Computed values

crystal & symmetry & case & theory & remark & result & expt. \\
\hline
Y2ScZn3 & P4/mmm & - & DFT-r2SCAN & - & ρλ along the c-axis 15.59 10⁻¹⁶ Ω m² & - \\
Hg2MnPN4 & Fmm2, No. 42 & - & DFT-PBEsol & - & E_form 0.19 eV/atom & - \\
C2/m CuAl(001) on Pm-3m RuAl(110) & - & - & r2SCAN+rVV10 & - & work of separation 3.69 J/m^2; shortest interfacial contact distance 2.50 Å; interfacial contact potential -0.771 eV & - \\
NiCuIn2Bi4 & P3m1, No. 156 & on the lattice of AuCuIn2Bi4 & DFT-r2SCAN & - & average nearest-neighbour interatomic distance 2.882 Å; ⟨d⟩ from the Ni site to its 8 NNs 2.826 Å & - \\
Tl3Pu2TiTe6 & C2/m, No. 12 & - & r2SCAN+rVV10 & - & E_above_hull 23 meV/atom; cohesive energy per atom 3.76 eV/atom; crystallographic density Dx 7.95 g/cm3; formation energy per atom including spin-orbit coupling -0.845 eV/atom & - \\
Ca2ZrMoO6 & P2_1/c, No. 14 & - & r2SCAN+U & - & max. atomic-sphere spin moment ms 1.10 Bohr magnetons; min E(other magnetic orders) − min E(altermagnetic orders) -9.6 meV per magnetic atom & - \\
scheelite-type RbReO4 & - & - & DFT-r2SCAN & - & bandgap pressure coefficient αP -36.3 meV/GPa; theoretical change in band gap per unit volumetric strain 0.81 eV; theoretical V(∂Eg^dir/∂V) 0.81 eV; bulk modulus −V(∂P/∂V) 22.4 GPa & bulk modulus = 19.5 GPa (synchrotron powder XRD in a diamond-anvil cell) \\
Ni2SnIn & P4/mmm & - & DFT-PBEsol & - & min. optical phonon freq. at Γ (imag. as negative) 38.69 cm⁻¹ & - \\
CuMn2WN4 & I-4 & - & DFT-r2SCAN & - & crystallographic density Dx 7.17 g/cm3; cohesive energy per atom 5.07 eV/atom; electronic density of states at the Fermi level N(EF) 0.40 per eV per atom & - \\
CrSbS4 & C2/m, No. 12 & at 300 K & r2SCAN+rVV10 & - & κL,a 3.1 W m⁻¹ K⁻¹; κ_lat (b axis) 30 W m⁻¹ K⁻¹; κL,c 24 W m⁻¹ K⁻¹ & - \\
Sr2Zn4GaSn3 & P-4m2, No. 115 & - & DFT-r2SCAN & - & 3d-projected electron count per Zn site in the occupied bands 10; centroid of the occupied Zn 3d PDOS (EF = 0) -7.71 eV; 4s-projected electron count per Ga site in the occupied bands 1.6; centroid of the occupied Ga 4s PDOS (EF = 0) -5.78 eV; 4p-projected electron count per Ga site in the occupied bands 2.8; centroid of the occupied Ga 4p PDOS (EF = 0) -2.80 eV & - \\
CdMg3SeTe3 & Amm2, No. 38 & - & PBEsol+D3(BJ) & - & direction-averaged hole mass mh (harmonic mean) 0.388 m₀; shear modulus (VRH average) 11.94 GPa; VRH Young's modulus 32.79 GPa; Hill-averaged Poisson ratio 0.373; speed of sound (longitudinal, polycrystalline) 3.665 km/s & - \\
BaCo(CO3)2 & P-1, No. 2 & - & r2SCAN+U & - & bulk modulus divided by modulus of rigidity 2.82; longitudinal acoustic velocity 5.25 km/s; transverse sound velocity 2.58 km/s; average sound speed v_avg 2.89 km/s; Debye temperature (ΘD) 372 K; minimum lattice thermal conductivity κ_min 1.1 W m⁻¹ K⁻¹ & - \\
MgWxMo1−xO4 (x = 0.1) & P2/c, No. 13 & random solid solution & DFT-HSE06 & - & theoretical electronic band gap Eg with SOC included 4.00 eV; theoretical minimum vertical gap between the valence and conduction bands 4.00 eV; theoretical bandgap bowing coefficient b 0.55 eV & - \\
Al2CrO5 & C2/c, No. 15 & - & r2SCAN+U & - & root-mean-square displacement of aluminum atoms along a at 298 K 0.056 Å; RMS atomic displacement (Al, b axis, 298 K) 0.059 Å; rms vibrational amplitude of aluminum in the c direction at 298 K 0.058 Å; root-mean-square displacement of chromium atoms along a at 298 K 0.054 Å; RMS atomic displacement (Cr, b axis, 298 K) 0.047 Å; rms vibrational amplitude of chromium in the c direction at 298 K 0.057 Å & - \\
PaPdPN & P4/nmm, No. 129 & - & DFT-r2SCAN & - & worst-axis ρ0λ 61.9 ×10⁻¹⁶ Ω m² & - \\
Ba2CuZn6Al & R-3m, No. 166 & - & DFT-r2SCAN & - & principal EFG component Vzz at the Al site 0.85 ×10²¹ V/m²; asymmetry parameter of the electric field gradient at Al 0.00; unsigned quadrupole coupling constant (QCC) of Al 3.02 MHz; highest-frequency Al NQR line 0.906 MHz & - \\
c-In2O3 & - & F_{i}-F_{i} & DFT-HSE06 & F_i–F_i can rearrange into a lower defect & magnetic moment (q = -1) 1 Bohr magnetons; magnetic moment (q = -2) 0 Bohr magnetons & - \\
TlCdVCl6 & C2/c, No. 15 & - & r2SCAN+U+rVV10 & - & unsigned quadrupole coupling constant (QCC) of V 8.57 MHz; highest-frequency V NQR line 1.74 MHz & - \\
amorphous Si0.685B0.137N0.178:H (27 at.% H, mass density 1.971 g cm⁻³) & - & - & r2SCAN+rVV10 & a learned potential made the glass & harmonic heat capacity at 100 K 0.308 J/(g K); harmonic heat capacity at 150 K 0.491 J/(g K); harmonic heat capacity at 200 K 0.644 J/(g K); harmonic heat capacity at 250 K 0.768 J/(g K); harmonic heat capacity at 300 K 0.866 J/(g K); harmonic heat capacity at 400 K 1.01 J/(g K) & - \\
orthorhombic BaBr2(100)/monoclinic HfZrO4(001) [ferroelectric hafnia (100)] & - & - & r2SCAN+rVV10 & - & work of separation 0.650 J/m^2; shortest interfacial contact distance 2.73 Å; interface dipole 0.114 eV & - \\
C2/m As2Te3(100) on Fm-3m CaF2(111) & - & - & r2SCAN+rVV10 & - & work of separation 0.18 J/m^2; shortest interfacial contact distance 3.07 Å; interface dipole -0.08 eV & - \\
MgCd3O4 & Pmmm & Cd vacancy, site 1c at 0 0 0.5, in the growth that favours it most & r2SCAN with HSE06 band edges & further charges may be stable & formation energy ΔEf with the Fermi level at the center of the bandgap 2.09 eV & - \\
4H-SiC & - & P_{Si}-B_{Si} & DFT-HSE06 & - & pairing energy (B_{Si}¹⁻ + P_{Si}¹⁺ -> (B_{Si}-P_{Si})⁰, energy released on pairing) 0.50 eV & - \\
Hf3Cu & P4/mmm, No. 123 & - & DFT-HSE06 & - & compression modulus 113 GPa & - \\
TiO2-II & Pbcn, No. 60 & -1.5% biaxial strain in the (001) plane & DFT-PBEsol & - & min. optical phonon freq. at Γ (imag. as negative) 150.8 cm⁻¹; ⟨ε∞⟩ 7.500; polarization-averaged long-wavelength refractive index 2.739 & unstrained TiO2 (anatase, I41/amd): refractive index = 2.54 (at 589 nm, mean of principal indices); unstrained TiO2 (rutile, P42/mnm): electronic permittivity = 7.37 (weighted mean over directions) \\
Ag3AlF8 & P1, No. 1 & - & DFT-HSE06 & - & theoretical minimum vertical gap between the valence and conduction bands 0.58 eV & - \\
LaLuO3 & R-3c, No. 167 & - & DFT-r2SCAN & - & bandgap pressure coefficient αP -9.8 meV/GPa; theoretical change in band gap per unit volumetric strain 1.38 eV; theoretical V(∂Eg^dir/∂V) 1.24 eV; bulk modulus −V(∂P/∂V) 141 GPa & - \\
InSe/HfNI bilayer & - & - & r2SCAN+rVV10 & - & interfacial binding energy (Eb) 13.3 meV/Å²; interface spacing 3.65 Å; interface dipole 0.0996 eV & - \\
PbCdCoO4 & Imma, No. 74 & - & r2SCAN+U & - & effective mass of holes in the a direction 1.6 m₀; hole eff. mass (b direction) 2.3 m₀; hole effective mass along [001] 16 m₀ & - \\
SrMgPd2Zn2 & P-3m1, No. 164 & - & DFT-r2SCAN & - & principal EFG component Vzz at the Sr site -4.03 ×10²¹ V/m²; asymmetry parameter of the electric field gradient at Sr 0.00; unsigned quadrupole coupling constant (QCC) of Sr 29.7 MHz; highest-frequency Sr NQR line 4.95 MHz; principal EFG component Vzz at the Mg site 0.87 ×10²¹ V/m²; asymmetry parameter of the electric field gradient at Mg 0.00 & - \\
BaAg(SO4)2 & C2/m, No. 12 & - & HISS & - & theoretical HISS band gap 3.18 eV; offset of the lowest direct gap above the band gap calculated with HISS 0.03 eV & - \\